Calculated properties

Calculations on Sb$_3$O$_7$F (Cmmm) with r²SCAN yield a compression modulus of 212 GPa.

Calculations on a nickel-for-silver substitution in AgAuO$_2$ (P2$_1$/c) with r2SCAN with HSE06 band edges yield a (1+/0) thermodynamic transition level above the valence band edge of 0.97 eV and a (1+/0) thermodynamic transition level below the conduction band edge of 0.84 eV.

Calculations on Y$_2$Ni$_3$Rh (R$\bar{3}$m) with r²SCAN yield an interband part of Im ε(ω) at a photon energy of 0.5 eV of 54, an interband part of Im ε(ω) at a photon energy of 0.75 eV of 58, an interband part of Im ε(ω) at a photon energy of 1 eV of 58, an interband part of Im ε(ω) at a photon energy of 1.25 eV of 32, an interband part of Im ε(ω) at a photon energy of 1.5 eV of 27 and an interband part of Im ε(ω) at a photon energy of 2 eV of 25.

With r²SCAN, we obtain for Mg$_4$In$_2$Bi (Cmcm) a 6p orbital population per Bi atom (occupied states) of 4.2 and an occupied Bi 6p band center relative to the Fermi level of -2.70 eV.

Calculations on GaBi$_5$ (C2/c) (pressurized to 6 GPa) with rev-vdW-DF2 yield a volume per atom of 27.5 Å³/atom.

Calculations on CaZnSn (P6$_3$mc) with r²SCAN yield a volume per atom of 23.6 Å³/atom. When it is measured, the volume is 23.86 Å³/atom (diffraction).

Calculations on PtCd2In (P4/mmm) with HSE yield a density of states within about 0.2 eV of the Fermi energy of 0.237 states/eV per atom and an average Fermi velocity of 13.06 10⁵ m/s.

With GGA-PBEsol, we obtain for Ti2Al3 (C2/m) a density of states within about 0.2 eV of the Fermi energy of 0.815 states/eV per atom, a G$_H$ of 56.83 GPa, a Young's modulus (Voigt–Reuss–Hill average) of 146.0 GPa, an orientationally averaged unscreened plasma frequency of 2.837 eV, a direction-averaged ρλ of 15.19 10⁻¹⁶ Ω m² and a Poisson's ratio ν$_H$ in the Hill approximation of 0.285.

Calculations on YMgAuO$_3$ (P2$_1$/m) with r²SCAN yield a volume per atom of 13.7 Å³/atom.

With r2SCAN+U, we obtain for TlCrWO$_6$ (P312) an absolute local spin moment on Cr including SOC of 2.40 Bohr magnetons.

Calculations on Cu2GaFeO4 (P-6m2) (+1.5% shear strain between [1-100] and [0001]) with GGA-PBEsol yield a magnetization M of 0.12 μ_B/atom.

Calculations on Ba$_3$SiO$_5$(112) (I4/mcm) on top of Sc$_2$S$_3$(001) (Fddd) with r2SCAN+rVV10 yield a work of separation W$_{sep}$ of 1.57 J/m^2, a minimum distance across the interface d$_{min}$ of 1.91 angstrom and an interface dipole barrier of -4.29 eV.

Calculations on AlN (+1.12% shear deformation between [0001] and [11$\bar{2}$0]) with HSE yield a calculated smallest valence-to-conduction band gap at the same k-point of 5.609 eV. Experimentally, unstrained AlN (wurtzite, P63mc) has a band gap of 6.2 eV (298 K).

Calculations on ScIrAu$_2$ (P4/mmm) with r²SCAN yield an interband part of Im ε(ω) at a photon energy of 3 eV of 22 and an interband part of Im ε(ω) at a photon energy of 5 eV of 7.2.

With GW (G0W0 from r2SCAN), we obtain for Ge3SiO8 (P3221) a calculated smallest valence-to-conduction band separation at the same k-point of 7.38 eV, a spectral weight of the quasiparticle peak at the VBM of 0.80, a QP renormalization factor Z$_{CBM}$ of 0.85, a calculated SOC-corrected band gap of 7.32 eV and a calculated SOC-corrected minimum direct gap of 7.38 eV.

With r2SCAN+DMFT at 600 K with J = 0.95 eV and a fixed double counting, we obtain for Hf$_2$Mn$_4$Al$_3$C$_3$ (Cmcm) (j: 0.95, double counting: fixed, bands: r2scan, kelvin: 600) a spectral weight on magnetic ions normalised to the total at the poorer edge of the DMFT energy gap, assigned 0 if there is no gap or a broad band sets it of 0.00 %.

With HSE06 + SOC, we obtain for n-type carriers in K$_4$PbF$_6$ (R$\bar{3}$c) (remark: The electrons are so heavy that they may hop rather than move in bands, which the calculation assumes) a peak thermoelectric power factor per relaxation time at room temperature of 9.7 ×10¹⁰ W/(m K² s), a peak thermoelectric power factor per relaxation time at 600 K of 8.1 ×10¹⁰ W/(m K² s) and a peak thermoelectric power factor per relaxation time at 900 K of 6.4 ×10¹⁰ W/(m K² s).

With r²SCAN, we obtain for MnGa$_2$Se$_4$ (I$\bar{4}$2m) a calculated smallest valence-to-conduction band separation at the same k-point of 1.36 eV. In the lab, MnGa2Se4 (defective chalcopyrite, I-4) shows a band gap of 2.67 eV (single crystal, 0 K, temperature-dependent optical absorption).

Calculations on Fr$_3$Rb$_2$AuSb$_2$ (R$\bar{3}$m) with r2SCAN+rVV10 yield a density-of-states mass of conduction electrons of 0.18 m₀, an effective density of states at the conduction band edge at room temperature of 1.9e+18 per cm³, a spacing of the two lowest CBs of 0.76 eV, a valence-band hole effective mass of 1.2 m₀, a hole density-of-states effective mass of 3.7 m₀ and a N$_v$ at room temperature of 1.8e+20 per cm³.

With r2SCAN with HSE06 band edges, we obtain for Ho/AlSb(110) (remark: this method failed a lab check: a barrier's change between two contacts on one III–V crystal; this method failed a lab check: a barrier's change between two nitrides or other such compounds on Si or Ge; 4f levels left out) an n-type Schottky barrier of 0.704 eV and a p-type Schottky barrier of 0.867 eV.

Calculations on Rb$_2$NaMnF$_6$ (I4/mmm) with r2SCAN+U, with HSE06's ε∞ yield a static k value of 6.0.

With r²SCAN, we obtain for Pt$_5$InTe (P4/mmm) an unscreened plasma energy of the conduction electrons of 5.10 eV, a smallest eigenvalue of the unscreened plasma frequency tensor of 4.72 eV, a lowest plasmon frequency of 22.82 eV, a Q$_{LSP}$ (−ε′/ε″) at 633 nm of 0.30, a solar absorptance α$_s$ (opaque) of 36 % and a daylight transmission at 10 nm thickness of 18 %.

With r2SCAN and r2SCAN+rVV10, we obtain for HgZnSe$_2$ (Pna2$_1$) an electronic part of the relative permittivity (ε$_{el}$) of 8.50, an ionic permittivity of 5.98, an optical refractive index of 2.92, a linear birefringence of 0.052, a reflectance R (hν < E$_g$) of 0.239 and an electronic part of the polarisability (α$_{el}$) of 17.4 Å³ per formula unit.

With r²SCAN, we obtain for Sr$_6$Y$_2$Al$_4$O$_{15}$ (C2) a spontaneous polarization P$_s$ of 2.7 μC/cm², a switching energy barrier ΔE (upper limit) of 20.6 meV atom⁻¹, an upper bound to the double-well depth of the polar distortion of 20.6 meV atom⁻¹, an upper limit on the intrinsic ferroelectric switching field E$_{sw}$ of 132 MV/cm and a nonpolar reference energy per atom above the polar state of 20.6 meV atom⁻¹.

With HSE, we obtain for Zn2Sn2As3Sb (C2) (-2.4% biaxial strain in the (001) plane, other dimensions held) a calculated energy band gap of 0.65 eV.

With r²SCAN, we obtain for LiEu2Ge3 (Pnnm) a magnetization M of 0.00 μ_B/atom.

With r²SCAN, we obtain for La$_2$ZnGe$_2$ (C2/m) a 4s orbital population per Ge atom (occupied states) of 1.4, an occupied Ge 4s band center relative to the Fermi level of -8.44 eV, a 4p orbital population per Ge atom (occupied states) of 3.1 and an occupied Ge 4p band center relative to the Fermi level of -2.21 eV.

Calculations on Ga$_2$AlAsSb$_2$ (Imm2) (keeping the Ga$_2$AlPSb$_2$ lattice) with r²SCAN yield a lowest zone-centre optic mode frequency (negative when imaginary) of 59.88 1/cm.

With r2SCAN+D4, we obtain for PtS$_2$ (R$\bar{3}$m) a calculated density of 7.18 g/cm³ and an energy above the convex hull of competing phases of 7 meV atom⁻¹. As measured, PtS2 (P-3m1) has a density of 7.66 g/cm³ (298 K).

With r2SCAN and r2SCAN+rVV10, we obtain for Cd$_4$BeSe$_5$ (I$\bar{4}$) (remark: signs depend on the cell's orientation) a lattice-mediated part of the Pockels coefficient r$_{41}$ of -0.62 pm/V, a lattice-mediated part of the Pockels coefficient r$_{63}$ of -0.47 pm/V, a lattice-mediated part of the Pockels coefficient r$_{51}$ of -0.43 pm/V and a lattice-mediated part of the Pockels coefficient r$_{13}$ of -0.40 pm/V.

Calculations on Mg$_7$Zn (I4/mmm) with r²SCAN yield a real permittivity ε′ at 633 nm of -32 and an ε$_2$ at 633 nm of 9.5.

With r²SCAN, we obtain for MgScAlO$_4$ (R3m) an electronic part of the relative permittivity (ε$_{el}$) of 3.41, an ionic permittivity of 8.57, an optical refractive index of 1.85, a linear birefringence of 0.104, a reflectance R (hν < E$_g$) of 0.089 and an electronic part of the polarisability (α$_{el}$) of 8.01 Å³ per formula unit. Measurements on MgScAlO4 (YbFe2O4 type, R-3m) find a refractive index of 1.8409 (single crystal, at 589 nm, in the basal plane, variable angle spectroscopic ellipsometry).